First-principles data

* rhombohedral ordered Mg₀.₅Cd₀.₅S [R3m]: r²SCAN min. optical phonon freq. at Γ (imag. as negative) 64.73 cm⁻¹, lattice thermal conductivity (κxx + κyy + κzz)/3 at 300 K 12.99 W/(m K), κph(300 K) perpendicular to the c axis 14.90 W/(m K), lattice thermal conductivity parallel to c (300 K) 9.160 W/(m K), directionally averaged lattice thermal conductivity at 300 K without isotope scattering 13.51 W/(m K)
* tetragonal LiPd₆Bi intermetallic [P4/mmm]: r²SCAN principal component of the electric field gradient at the lithium site -0.02 ×10²¹ V/m², principal component of the electric field gradient at the bismuth site 8.23 ×10²¹ V/m², Bi-site field-gradient asymmetry parameter 0.00, magnitude of the Bi quadrupole coupling constant 84.0 MHz, highest NQR transition frequency for Bi 14.0 MHz
* monoclinic GaSO₃Cl₂F [Cm]: r2SCAN+rVV10 volume 20 A^3/atom
* tetragonal CdIr₂Ge₂ (cadmium iridium germanide) [I4/mmm]: HSE (remark: without LO-TO splitting) highest optical phonon frequency at Γ 332 cm⁻¹
* monoclinic YAu₈Zn₂ intermetallic [C2/m]: r²SCAN avg. Bader vol. (Y) 13.4 Å³, avg. Bader vol. (Au) 19.8 Å³, avg. Bader vol. (Zn) 11.3 Å³
* Zr3Se4TeS [Cm]: rVV10 (remark: doubtful: the gap is so narrow that the bands may be inverted) harmonic mean of the directional hole effective masses 0.248 mₑ
* orthorhombic Sr₄Pt intermetallic [Cmce]: r2SCAN+rVV10 imaginary part of the interband dielectric function at 0.5 eV 59, imaginary part of the interband dielectric function at 0.75 eV 44, imaginary part of the interband dielectric function at 1 eV 29, imaginary part of the interband dielectric function at 1.25 eV 20, imaginary part of the interband dielectric function at 1.5 eV 14, imaginary part of the interband dielectric function at 2 eV 6.9
* orthorhombic bismuth oxysulphide [Pnnm]: G₀W₀@r2SCAN (with r2SCAN's spin-orbit coupling added) theoretical Eg,dir − Eg (G0W0+SOC) 0.39 eV
* trigonal Ag₂InGaO₄ (silver indium gallium oxide) [P3̄m1], carriers: electrons: a thermal average over PBEsol's bands (fitted to HSE06's) m*_cond (electrons, HSE06 bands) 0.342 mₑ
* LaRu2PN [Cmcm]: r²SCAN shear modulus 71.9 GPa, Young's modulus 193 GPa, Poisson ratio (ν) 0.34, theoretical density 8.43 g/cc, inverse volume compressibility 198 GPa, elastic anisotropy index Aᵁ 0.26
* tetragonal BeScAlSe₄ (beryllium scandium aluminum selenide) [I4̄]: GGA-PBEsol (remark: doubtful) harmonic mean of the directional hole effective masses 2.679 mₑ
* cubic AgInCr₄Se₈ (silver indium chromium selenide) [F4̄3m]: r²SCAN density of states effective mass for electrons 0.082 mₑ, effective density of states in the conduction band at 300 K 5.9e+17 cm^-3, energy offset of the next same-spin conduction band 1.29 eV, spin splitting between the conduction band edges 0.43 eV, effective mass of a hole (m*h) 2.5 mₑ, DOS effective mass m*_DOS (holes) 4.5 mₑ
* tetragonal ZrCo₄P₂ (zirconium cobalt phosphide) [P4₂/mnm]: r²SCAN maximum integrated spin magnetization within an atomic sphere 1.18 μB, avg. spin splitting (VBM − 1 eV to VBM) 0.026 eV, mean spin splitting ⟨ΔEs⟩ of the empty bands (lowest 1 eV) 0.027 eV, max. current spin polarization P_max 0.0 %, E(best non-AM order) − E(best AM order) 0.8 meV per magnetic atom
* monoclinic Ba₄MgCdBi₄ intermetallic [Cm]: r²SCAN harmonic mean of the directional hole effective masses 0.211 mₑ, maximum phonon frequency at Γ (simulation cell) 212.7 cm⁻¹, ΔH_mix relative to Ba₂MgBi₂ (Cmc21) and Ba₂CdBi₂ (Cmc21) 0.113 meV per atom
* monoclinic CsAu(SO₄)₂ [P2₁/c]: r²SCAN convex hull distance ΔE_hull 0.0 meV per atom, atomization energy per atom 4.06 eV per atom, theoretical density 4.37 g/cc, formation energy with SOC -1.343 eV per atom
* monoclinic Sr₃CuIrO₆ (strontium copper iridium oxide) [C2/c], (010) facet, terminated by Sr₂O₂ over Sr, from the bulk band edges: HSE valence band maximum below the vacuum level 3.2 eV
* triclinic Na₄CrO₅ (sodium chromium oxide) [P1]: r2SCAN+U theoretical E_gap 0.9 eV
* Al4SiC4 [P63mc], holes: r2SCAN + spin-orbit coupling thermoelectric power at 600 K and a carrier density of 1e+18 cm⁻³ 740 μV K⁻¹, thermoelectric power at 600 K and a carrier density of 1e+19 cm⁻³ 542 μV K⁻¹, thermoelectric power at 600 K and a carrier density of 1e+20 cm⁻³ 343 μV K⁻¹, thermoelectric power at 600 K and a carrier density of 1e+21 cm⁻³ 140 μV K⁻¹
* CoCO3 [R-3c]: r2SCAN+U volume 9 A^3/atom [observed: volume 9.37 Å³/atom (diffraction)]
* monoclinic CuBeGaSe₃ (copper beryllium gallium selenide) [Cm]: r2SCAN shifted to the HSE06 gap theoretical onset–gap separation (E_onset − E_gap) 0.28 eV, direct absorption onset at α = 10 μm⁻¹ 3.00 eV, 589 nm absorption coefficient due to k-conserving transitions 1.1 per μm, theoretical maximum power conversion efficiency of a 0.5 μm thick solar cell from direct absorption 20.9 %
* CdSb2 [I4122], (110) surface, ending in half a plane of Cd over 2 Sb: r2SCAN+rVV10 perpendicular relaxation of the outermost cadmium atoms away from the slab's central plane -0.87 angstrom
* monolayer TiS3 on NiAl(110): r2SCAN+rVV10 Wad (unrelaxed) 0.833 J/m², out-of-plane spacing between the 2D layer and the electrode 2.509 angstrom, work function Φ of the contact 4.881 eV, VL shift on addition of the two-dimensional layer -0.009 eV
* tetragonal Ba₂PoO [P4/nmm]: HSE theoretical direct band gap 2.40 eV, theoretical band gap including spin-orbit coupling 1.70 eV, theoretical direct band gap with SOC 1.70 eV
* rhombohedral BaCeP₂ (barium cerium phosphide) [R3̄m]: r2SCAN+rVV10 volume 29 A^3/atom
* Zn3(AsO4)2 [P21/c]: r²SCAN elastic modulus c44 28.8 GPa, elastic modulus c55 25.5 GPa, elastic modulus c66 25.3 GPa, elastic modulus c15 -0.2 GPa, elastic modulus c25 -6.5 GPa, elastic modulus c35 -6.9 GPa
* BaRa2Al3Si3H3 [R3]: GGA-PBEsol volume 21 A^3/atom
* trigonal SrAg₂Se₂ (strontium silver selenide) [P3̄m1]: r²SCAN volume 25 A^3/atom
* hexagonal La₃Cu₂AgIn₃ intermetallic [P6̄2m]: r²SCAN mean ε2 over 800–2500 nm (interband only, no Drude term) 37
* AlSe [P63/mmc], temperature: 600, carriers: electrons, doping: 19: r2SCAN's bands with HSE06+D3's correction to the gap (with spin-orbit coupling) theoretical band gap including spin-orbit coupling 1.61 eV
* amorphous Hf₀.₄₃Y₀.₃₆Al₀.₂₁O₀.₈₀₅N₀.₆₀₇: r2SCAN+rVV10 (remark: a learned potential made the glass) density (d) 7.082 g/cc, Young's modulus 141.523 GPa, ⟨CN_cation⟩ 5.544, average nearest-neighbor bond length 2.169 angstrom, energy of formation ΔEf -2.773 eV per atom
* monoclinic vanadium trifluoride oxide [P2₁/c]: r²SCAN average electronic permittivity εel 2.60, orientationally averaged static dielectric constant ε(0) 4.8, mean energy ⟨ħω⟩ of the polar phonon modes 52 meV, mean energy of the phonon modes ⟨Eph⟩ 46 meV
* orthorhombic Ca₃Pt₃Cu intermetallic [Cmcm]: r²SCAN unscreened Drude plasma frequency ħω_p 3.67 eV, smallest eigenvalue of the unscreened plasma frequency tensor 3.33 eV, lowest volume plasmon energy Ep 9.06 eV, −ε′/ε″ (633 nm) 0.16, absorptance averaged over the solar spectrum in the opaque limit 47 %, light transmittance τv of a 10 nm layer 39 %